We ran r²SCAN on Sc5Pd4Ag in P4/mmm and found that its unscreened plasma energy of free electrons is 5.84 eV, its least unscreened plasma energy over polarisations is 5.15 eV, its lowest plasmon is 10.86 eV, its plasmonic quality −ε1/ε2 at 633 nm is 0.84, its sunlight absorbed by an opaque piece is 38 % and its daylight through a 10 nm film is 59 %.
When Cu2NiSn in P4/mmm is calculated with AM05, the energy of formation is -0.08 eV per atom. When Cu2NiSn (alloy, Fm-3m) is measured, the formation enthalpy is -56.39 kJ/mol (298 K, tin solution drop calorimetry).
When K2InCl4F in P4/mmm is calculated with r2SCAN+rVV10, the mean Bader charge (K) is 0.88 e, the mean Bader charge (In) is 1.88 e, the mean Bader charge (Cl) is -0.71 e and the mean Bader charge (F) is -0.80 e.
We ran r²SCAN on Na2ZrSe3 in C2/m and found that its strongest infrared line is 142 cm-1, its strongest infrared line's intensity is 592 km/mol, its total infrared intensity is 2185 km/mol and its highest polar longitudinal frequency is 260 cm-1.
We ran WC on the (100) Hg5S3Se2 surface in C2 (4.7-Å-thick slab) and found that its surface ionization energy is 5.62 eV.
We ran r2SCAN and r2SCAN+rVV10 on Sb2Se2S in R3m and found that its electronic permittivity is 19.8, its ionic permittivity is 143, its refractive index is 4.45, its birefringence is 1.324, its reflectance below the gap is 0.400 and its electronic polarisability is 27.0 Å³ per formula unit.
When TaPd2Pt in I-4m2 is calculated with r²SCAN, the absorption of a small sphere in water (400 to 700 nm) is 6.6 μm²/μm³ and the absorption of a small sphere in water (700 to 1350 nm) is 3.0 μm²/μm³.
When La5CoAg in C2/c is calculated with r²SCAN, the field gradient Vzz (Co) is 13.4 ×10²¹ V/m², the field gradient's asymmetry (Co) is 0.05, the quadrupole coupling size (Co) is 136 MHz, the highest NQR line (Co) is 29.2 MHz, the field gradient Vzz (Ag) is -4.13 ×10²¹ V/m² and the field gradient's asymmetry (Ag) is 0.35.